Crystal & Symmetry & Case & Functional & Remark & Result & experimental value \\
\hline
AlPtSr & Pnma & - & r2SCAN meta-GGA & - & CIELAB lightness 77; a* value 1; b* coordinate in CIELAB colour space -3; C*_ab 3 & - \\
Ba2CaCuF14Ni2 & C2/c & - & r2SCAN+U & - & mean net atomic charge of Ba from Bader analysis 1.77 e; mean net atomic charge of Ca from Bader analysis 1.71 e; mean net atomic charge of Cu from Bader analysis 1.45 e; mean net atomic charge of Ni from Bader analysis 1.73 e; mean net atomic charge of F from Bader analysis -0.73 e & - \\
MgO5V2 & Cmcm & V 2p3/2 photoelectron line & r2SCAN+U & - & core-level-to-VBM binding energy difference 516.86 eV & - \\
Ga12Ho4Pd & Im-3m & - & r2SCAN meta-GGA & - & ħω_max 26 meV & - \\
Bi2MoO6 & Aea2 & - & HSE06 hybrid DFT & - & calculated electronic band gap 3.51 eV & Bi2MoO6 (orthorhombic gamma (Aurivillius), Pca21): band gap = 2.64 eV (powder, UV-visible diffuse reflectance) \\
HLa2LiO3 & Immm & holes in the valence band & r2SCAN+SOC & - & Seebeck coefficient at 900 K and a carrier concentration of 1e+18 cm⁻³ 674 μV/K; Seebeck coefficient at 900 K and a carrier concentration of 1e+19 cm⁻³ 476 μV/K; Seebeck coefficient at 900 K and a carrier concentration of 1e+20 cm⁻³ 278 μV/K; Seebeck coefficient at 900 K and a carrier concentration of 1e+21 cm⁻³ 90 μV/K & - \\
Cr2MnFeN & P4/mmm & - & r2SCAN+SOC & - & anisotropy constant K 1.18 MJ/m³; magnetocrystalline anisotropy energy 0.11 meV per magnetic atom; spin-only magnetisation 0.17 T & - \\
hexagonal tantalum disilicide (10-10)/orthorhombic Ag2GeS3(100) & - & - & r2SCAN+rVV10 with HSE06 band edges & this method failed a lab check: a barrier's change between two metals on one substrate & electron injection barrier 0.71 eV; hole injection barrier 0.91 eV & - \\
K3PaTa2O9 & P-3m1 & - & r2SCAN meta-GGA & - & conduction-band density-of-states effective mass 4.0 m0; effective density of states in the conduction band at room temperature 2e+20 cm^-3; ΔE to next CB 0.00 eV; hole effective mass 2.1 m0; effective hole mass for density of states calculations 8.3 m0; 300 K effective density of valence-band states N_V 6e+20 cm^-3 & - \\
GaLa3MnSe7 & P63 & - & r2SCAN+rVV10 & - & average phonon frequency of the La atoms 102 1/cm; average phonon frequency of the Mn atoms 133 1/cm; average phonon frequency of the Ga atoms 181 1/cm; average phonon frequency of the Se atoms 137 1/cm & - \\
WNBr3 & P-1 & - & r2SCAN+rVV10 & - & electron effective mass 3.70 m0 & - \\
Sr4MgS5 & I4/mmm & - & PET-MAD-S 1.6 (machine-learned potential) & - & B_0 54 GPa & - \\